CrTaO4 (I41md) | GW (G₀W₀@r²SCAN) | calculated band gap: 3.4 eV; vs experiment: CrTaO4 (alloy, P42/mnm): band gap = 2.82 eV (UV-vis diffuse reflectance)
C$_{13}$H$_{13}$FN$_{2}$OS (No. 2) | r²SCAN+rVV10 | electron density of states mass: 12 m_e | effective density of conduction states at 300 K: 1e+21 per cm³ | distance to the next conduction band: 0.03 eV | hole mass: 6.8 m_e | hole density of states mass: 8.0 m_e | effective density of valence states at 300 K: 5.7e+20 per cm³
antiperovskite Ca$_{3}$PbO(110) surface (No. 221) | r2SCAN meta-GGA (remark: may be polar) | surface energy: 1.3 J/m2
LaAuO (P4/nmm) | r²SCAN with spin–orbit coupling (remark: The undoped crystal's own electrons and holes change the coefficient by 10 μV/K or more up to 10¹⁹ per cm³ at 600 K and up to 10²⁰ at 900 K, and the second set's often at heavier doping and lower temperature too. Those values, of which some even have their sign reversed, hang on the gap, and on giving electrons and holes the same relaxation time. r2SCAN usually makes a gap too narrow. HSE06 gives these bands a gap of 0.34 eV) | undoped Seebeck coefficient with scattering by density of states (300 K): -207 μV/K | undoped Seebeck coefficient with scattering by density of states (600 K): -242 μV/K | undoped Seebeck coefficient with scattering by density of states (900 K): -240 μV/K
Y2Si2O7 (P21/m), Mg on Y's site | r²SCAN with HSE06 band edges (remark: further charges may be stable) | emission width at 300 K (electron capture at charge 0): 0.79 eV
bazirite (barium zirconium silicate) | r2SCAN meta-GGA (remark: without LO-TO splitting) | highest zone-center phonon frequency: 1120 cm-1
K$_{4}$ZnO$_{3}$ (No. 2) | r²SCAN with spin–orbit coupling | r2SCAN gap with the coupling: 2.26 eV
PtO$_{2}$N$_{2}$ (No. 166), substitutional C on the O site | HSE06 hybrid DFT (remark: further charges may be stable) | transition level above valence band (0/-1): 2.21 eV | transition level below conduction band (0/-1): 1.14 eV
RuMgLaSrO6 (Pc, #7) | r2SCAN meta-GGA | rms displacement at 298 K (Sr, a): 0.079 Å | rms displacement at 298 K (Sr, b): 0.082 Å | rms displacement at 298 K (Sr, c): 0.080 Å | rms displacement at 298 K (La, a): 0.076 Å | rms displacement at 298 K (La, b): 0.080 Å | rms displacement at 298 K (La, c): 0.076 Å
hexagonal LiO (P63/mmc) | MACE-MPA-0 (machine-learned potential) | shear modulus (Hill average): 49.20 GPa | Young's modulus (Hill average): 122.6 GPa | elastic constant C11: 161.4 GPa | elastic constant C12: 57.97 GPa | elastic constant C13: 28.70 GPa | elastic constant C33: 170.3 GPa
RbCuCl$_{2}$ (No. 166) | r²SCAN+rVV10 | electron density of states mass: 0.67 m_e | effective density of conduction states at 300 K: 1.4e+19 per cm³ | distance to the next conduction band: 2.93 eV | hole mass: 16 m_e | hole density of states mass: 21 m_e | effective density of valence states at 300 K: 2.4e+21 per cm³
Pd$_{8}$In$_{2}$P (No. 123) | r2SCAN meta-GGA | mean Bader charge (Pd): -0.22 e | mean Bader charge (In): 0.84 e | mean Bader charge (P): 0.05 e
strontium disulfide (No. 140) | r2SCAN meta-GGA | field gradient Vzz (Sr): -0.46 ×10²¹ V/m² | field gradient's asymmetry (Sr): 0.00 | quadrupole coupling size (Sr): 3.36 MHz | highest NQR line (Sr): 0.560 MHz | field gradient Vzz (S): 26.6 ×10²¹ V/m² | field gradient's asymmetry (S): 0.01
Am(SO$_{4}$)(OH) (No. 14) | r2SCAN meta-GGA | other spins edge below the valence band top: 1.78 eV | other spins edge above the conduction band bottom: 2.55 eV
BaHfSi3O9 (P-6c2, #188), Ba vacancy diffusion, ion charge: 2, path: the easiest | r²SCAN on a learned potential's paths | migration barrier: 1.64 eV
Pb4Zr3TiO12 (Pm) | r2SCAN meta-GGA | percent change of axes for 1 percent of volume (a): 0.45 | percent change of axes for 1 percent of volume (b): 0.23 | percent change of axes for 1 percent of volume (c): 0.32
Y$_{2}$Si$_{2}$O$_{7}$(110) with an Ir(111) overlayer | r²SCAN+rVV10 with HSE06 band edges | electron barrier: 3.03 eV
C16H10AuN6NaS6 (P21/c, #14) | r²SCAN+rVV10 | shear modulus: 4.9 GPa | Young's modulus: 13.3 GPa | Poisson ratio: 0.34 | density: 2.20 g/cm³ | hydrostatic bulk modulus: 12.4 GPa | universal anisotropy index: 3.2
Ni$_{4}$Au$_{2}$Si$_{7}$(001) surface (No. 12), terminated by Si over Au and, on the other side, terminated by Au over Ni | r2SCAN meta-GGA | mean surface energy: 1.66 J/m² | mean tensile surface stress averaged over directions: 1.1 N/m
Ba4Ta2WO12 (R3m), at 300 K | r2SCAN meta-GGA | frequency below which heat is carried in 100 nm grains (50%): 66 cm-1 | frequency below which heat is carried in 100 nm grains (90%): 319 cm-1
trivanadium pentoxide (No. 36) | r²SCAN+U | density: 4.30 g/cm³; vs experiment: V3O5 (low-temperature phase, P2/c): density = 4.72 g/cm³ (298 K, calculated from X-ray cell)
CrSbBr6 (C2) | r²SCAN+U+rVV10 shifted to the HSE06 gap | calculated onset above band gap: 0.13 eV | onset of direct absorption at 10 per μm: 3.34 eV | direct absorption at 589 nm: 0.00 per μm | efficiency of an ideal solar cell 0.5 μm thick by direct absorption: 8.3 %
TlPbF$_{3}$ (No. 62) | HSE06 with spin-orbit coupling | excess of the least direct gap over the band gap by HSE06 with spin-orbit coupling: 0.05 eV | narrowing of HSE06's band gap by spin-orbit coupling: 0.31 eV
VCoGe$_{2}$ (No. 129) | r²SCAN+SOC | density of states within about 0.2 eV of the Fermi level: 0.696 states/eV per atom